DFT results

Compound	Symmetry	System	Method	Remark	Result	experiment
Cu2ZnO4	I41/a	-	DFT-r2SCAN	-	theoretical band gap 0.82 eV	-
Be2Ge	Fm-3m	-	DFT-HSE06	-	density of states within about 0.2 eV of the Fermi level 0.046 states/eV per atom	-
LiTaF6	R-3	S on F's site, in the growth that favours it most	r2SCAN with HSE06 band edges	further charges may be stable	formation energy with Fermi level at valence band top (charge +3) -8.48 eV; formation energy with Fermi level at valence band top (charge +2) -4.99 eV; formation energy with Fermi level at valence band top (charge +1) -1.75 eV; formation energy with Fermi level at valence band top (charge 0) 2.27 eV; formation energy with Fermi level at valence band top (charge -1) 7.93 eV	-
C14H19N3O3	P-1	-	r2SCAN+rVV10 shifted to the HSE06 gap	-	refractive index at long wavelengths 1.66; electronic permittivity 2.75; refractive index at 589 nm 1.69; birefringence at long wavelengths 0.175; birefringence at 589 nm 0.198; Abbe number 34	-
Ca8Mn3N8	C2/m	-	DFT-r2SCAN	-	plasma frequency 1.12 eV; rms Fermi velocity 1.73 ×10⁵ m/s; resistivity times mean free path 73.2 ×10⁻¹⁶ Ω m²; lowest plasma frequency 0.27 eV; highest plasma frequency 1.89 eV; resistivity times mean free path along best axis 26.6 ×10⁻¹⁶ Ω m²	-
V3Ru3Pt2	Pmmm	-	DFT-r2SCAN	-	interband ε2 (0.5 eV) 89; interband ε2 (0.75 eV) 66; interband ε2 (1 eV) 52; interband ε2 (1.25 eV) 47; interband ε2 (1.5 eV) 42; interband ε2 (2 eV) 43	-
Pd21Ge8	I41/a	T = 300 K	DFT-r2SCAN	metallic, and in good metals electrons carry most of the heat; the lattice part leaves out scattering by electrons, so may be too high	lattice thermal conductivity 0.84 W/(m K); isotopically pure lattice thermal conductivity 0.84 W/(m K); lattice thermal conductivity in 100 nm grains 0.80 W/(m K); lattice thermal diffusivity 0.32 mm²/s; isochoric heat capacity 2.65 MJ/(m³ K); heat capacity weighted anharmonic linewidth percent of frequency 5.7	-
RbGdSe4	P4/nbm	-	r2SCAN+rVV10 shifted to the HSE06 gap	-	refractive index at 589 nm (across c) 3.17; refractive index at 589 nm (along c) 2.37	-
PbO on BiITe	-	-	r2SCAN+rVV10 with HSE06 band edges	-	electron barrier from the lower sheet into the upper 2.69 eV	-
Cs(OF2)(PF6)	P-1	element: O	the Bethe-Salpeter equation for an X-ray absorption spectrum (on r2SCAN's bands)	-	cross-section at the first peak of the O K edge by the Bethe-Salpeter equation 10.3 Mb	-
Hf3NbCN3	Amm2	biaxial ε_∥ = -1%, (001) plane	PET-OMAD-S (machine-learned potential)	-	volume 11.2 Å³ per atom	-
NbMoSi2C4	P3m1	ordered, space group P3m1, 30% unlike pairs	r2SCAN+rVV10	doubtful: the average over energy may be far from the value at the Fermi level itself, and can even change the other way	density of states within about 0.4 eV of the Fermi level 0.417 states/eV per atom	-
Nb2NiS5	Cmcm	-	r2SCAN+rVV10	-	absorption of a small sphere in water (400 to 700 nm) 14 μm²/μm³; absorption of a small sphere in water (700 to 1350 nm) 3.5 μm²/μm³	-
Na2LiInI6	R3	-	r2SCAN+rVV10	-	quadrupole coupling size (In) 6.59 MHz; highest NQR line (In) 1.10 MHz	-
CuFeRhS4	P4122	-	DFT-r2SCAN	-	mean Bader charge (Cu) 0.60 e; mean Bader charge (Fe) 1.09 e; mean Bader charge (Rh) 0.63 e; mean Bader charge (S) -0.58 e	-
VZrCN	R3m	-	DFT-r2SCAN	without LO-TO splitting	highest zone-center phonon 663 cm⁻¹	-
Cr5Al2C3	R-3m	-	DFT-r2SCAN	-	lattice constant a 2.912 Å; lattice constant c 45.50 Å; density 5.218 g/cm³; mean distance to the nearest neighbour 2.136 Å	-
InS2	R3m	-	G₀W₀@r2SCAN	-	lifetime of electrons at 2 eV by G0W0 8.2 fs; inelastic mean free path of electrons at 2 eV by G0W0 3.1 nm; inelastic mean free path of electrons at 5 eV by G0W0 0.8 nm; lifetime of holes at 2 eV by G0W0 1.7 fs; inelastic mean free path of holes at 2 eV by G0W0 0.9 nm	-
non-crystalline Zr0.48Al0.31Hf0.21O1.144N0.467	-	-	r2SCAN+rVV10	a learned potential made the glass	harmonic heat capacity (100 K) 0.152 J/(g K); harmonic heat capacity (150 K) 0.242 J/(g K); harmonic heat capacity (200 K) 0.315 J/(g K); harmonic heat capacity (250 K) 0.371 J/(g K); harmonic heat capacity (300 K) 0.413 J/(g K); harmonic heat capacity (400 K) 0.468 J/(g K)	-
Ga4NAs2Bi	I-42m	-	DFT-PBEsol	-	elastic constant C33 106.8 GPa; elastic constant C44 58.51 GPa; Poisson's ratio (Hill average) 0.266; longitudinal speed of sound in a polycrystal 4.506 km/s; transverse speed of sound in a polycrystal 2.543 km/s; elastic Debye temperature 306.4 K	-
YIr2Ga5	Immm	-	DFT-r2SCAN	-	elastic constant (C11) 123 GPa; elastic constant (C12) 114 GPa; elastic constant (C13) 78.5 GPa; elastic constant (C22) 145 GPa; elastic constant (C23) 104 GPa; elastic constant (C33) 182 GPa	-
Zr3Bi2Sb	Cmcm	-	r2SCAN+rVV10	-	unscreened plasma energy of free electrons 2.33 eV; least unscreened plasma energy over polarisations 2.18 eV; lowest plasmon 16.77 eV; sunlight absorbed by an opaque piece 49 %; daylight through a 10 nm film 23 %; width of hyperbolic range 0.00 eV	-
LaMg2TaN4	Pmn21	T = 600 K	DFT-r2SCAN	-	frequency below which heat is carried (50%) 49 cm-1; frequency below which heat is carried (90%) 226 cm-1	-
Rb3NpPu2Se6	C2/m	-	r2SCAN+rVV10	-	magnetisation 0.43 T	-
LiMn2ZrSe6	P-3m1	-	r2SCAN+rVV10	-	resistivity times mean free path along worst axis 279 ×10⁻¹⁶ Ω m²; spin polarisation of current 100 %	-
TiTaGe2Sb2	P4mm	(101) facet, outermost layer Sb, subsurface Ge	DFT-r2SCAN	-	mean surface energy 1.32 J/m²; mean tensile surface stress averaged over directions 1.9 N/m	-
CdHgO2	R-3m	-	DFT-PBEsol	-	volume 16.5 Å³ per atom	CdHgO2 (C2/m): volume = 15.04 Å³/atom (diffraction)
BaRhPdSn2	P4/nmm	-	PBEsol + spin-orbit coupling	-	superconducting temperature at other mu star (0.10) 0.18 K; superconducting temperature at other mu star (0.16) 0.00 K	-
Pb3S2Se	Cmcm	-	DFT-PBEsol	-	lowest optical phonon at the zone centre (negative if imaginary) 11.15 cm⁻¹	-
Sc3Zr3Si2P4S24Cl	P1	-	DFT-r2SCAN	-	shear modulus 8 GPa; Young's modulus 19 GPa	-
Ti4ZnAl3	P4/mmm	-	DFT-r2SCAN	metallic, and in good metals electrons carry most of the heat	bulk over shear modulus 1.55; longitudinal sound speed 7.07 km/s; transverse sound speed 4.16 km/s; mean sound speed 4.61 km/s; Debye temperature 546 K; minimum lattice thermal conductivity 1.4 W/(m K)	-
K3PaSn2S6	C2/m	Pa on the Sn site (Pa_Sn), defect formation energy minimized over growth conditions	r2SCAN+rVV10 with HSE06 band edges	further charges may be stable	formation energy with Fermi level at valence band top (charge +3) -1.53 eV; formation energy with Fermi level at valence band top (charge +2) -1.07 eV; formation energy with Fermi level at valence band top (charge +1) 0.12 eV; formation energy with Fermi level at valence band top (charge 0) 1.19 eV	-